DFT results

When Ta2Ni5Pd5 (space group Pmmm) (-2% uniaxial strain along [010]) is calculated with EAM (force field), the volume per atom is 13.7 A^3/atom.
When MoWPt4 (space group C2/m) (+1.6% biaxial strain in the (100) plane) is calculated with EAM (force field), the volume per atom is 16.0 A^3/atom.
When Be2Hg2ZnS5 (space group I-4m2) (-2.4% uniaxial strain along [110]) is calculated with GGA-PBEsol, the volume per atom is 19.0 A^3/atom.
We ran r²SCAN on Y6Ag5Zn (space group Cmmm) and found that its volume per atom is 23.6 A^3/atom.
When Nb4Ru5Zn (space group P4/mmm) is calculated with GGA-PBEsol, the volume per atom is 15.0 A^3/atom.
When Co2NiGe6 (space group P-3m1) is calculated with r²SCAN, the volume per atom is 14.8 A^3/atom.
When NaAgAl2S2Te2 (space group C2) is calculated with rMS-RPBEl, the volume per atom is 27.7 A^3/atom.
We ran LDA on TaPdGe (space group P63mc) and found that its volume per atom is 15.3 A^3/atom.
When Mg3ZnO4 (space group Cmmm) (+1% biaxial strain in the (001) plane) is calculated with GGA-PBEsol, the volume per atom is 9.6 A^3/atom.
When In5ScN6 (space group P31m) is calculated with HSE12+SOC, the volume per atom is 15.1 A^3/atom.
We ran r2SCAN+rVV10 on Cu2AlGeTe4 (space group I-42m) and found that its volume per atom is 27.9 A^3/atom.
When GaAl2As3 (space group I-4m2) is calculated with mBEEF, the volume per atom is 22.9 A^3/atom.
We ran GGA-PBEsol on PbHfO3 (space group R3m) (-0.75% biaxial strain in the (0001) plane) and found that its volume per atom is 14.0 A^3/atom. Measurements on unstrained PbHfO3 (Pbam) find a volume of 13.97 Å³/atom (diffraction).
When tetragonal CsAuI3 perovskite (space group I4/mmm) is calculated with optB88-vdW, the volume per atom is 41.3 A^3/atom. Measurements on CsAuI3 (I4/mmm) find a volume of 41.49 Å³/atom (297 K, diffraction).
We ran r2SCAN+rVV10 on Si2B7C2P7 (space group P3m1) and found that its volume per atom is 11.3 A^3/atom.
We ran MACE-MPA-0 (machine-learned potential) on RbScI4O12 (space group C2) and found that its volume per atom is 19.2 A^3/atom.